Calculated properties

DFT (r2SCAN) gives Ba3CrPu2O9 in P-3m1 an electron mass (in the ab plane) of 34 m_e and an electron mass (along c) of 8.9 m_e.
DFT (r2SCAN) predicts that YScZn2Sn2 in P63/mmc, No. 194 has a shear modulus of 47.3 GPa, a Young's modulus of 117 GPa, a Poisson ratio of 0.23, a density of 6.34 g/cm³, a hydrostatic bulk modulus of 69.6 GPa and a universal anisotropy index of 0.46.
HISS gives NiS2 in P63mc, No. 186 (-2.4% strain applied along the [11-20] axis) a calculated band gap of 0.0 eV. In the lab, unstrained NiS2 (vaesite, Pa-3) shows a band gap of 0.27 eV (300 K, approximate value).
r2SCANh gives C26H16 in P-1, No. 2 a calculated smallest direct gap of 0.519 eV. Measurements on C26H16 (P-1) find an optical gap of 1.4 eV (lowest singlet exciton).
DFT-PBEsol predicts that SnHfO3 in R3m, No. 160 ((0001)-plane biaxial strain: -4.5%) (remark: without LO-TO splitting) has a top optical phonon of 681 cm-1.
DFT (r2SCAN) predicts that the (0001) facet of CaSn2Bi2 in R-3m, No. 166 (slab thickness = 8.9 Å) has a mean distance to the nearest neighbour of 3.100 Å, a distance between the film's outermost nuclei of 7.104 Å and a shortest distance between two atoms of 3.053 Å.
DFT (r2SCAN) gives Zr2Fe12P7 in P-6, No. 174 a nearest neighbours (Fe–P) of 2.16 Å and a nearest neighbours (Zr–P) of 2.77 Å.
r2SCAN + spin-orbit coupling gives holes in Cu3TaSe2S2 in Cmm2 a Seebeck coefficient at 900 K (doping 1e+18 per cm³) of 747 μV/K, a Seebeck coefficient at 900 K (doping 1e+19 per cm³) of 549 μV/K, a Seebeck coefficient at 900 K (doping 1e+20 per cm³) of 354 μV/K and a Seebeck coefficient at 900 K (doping 1e+21 per cm³) of 174 μV/K.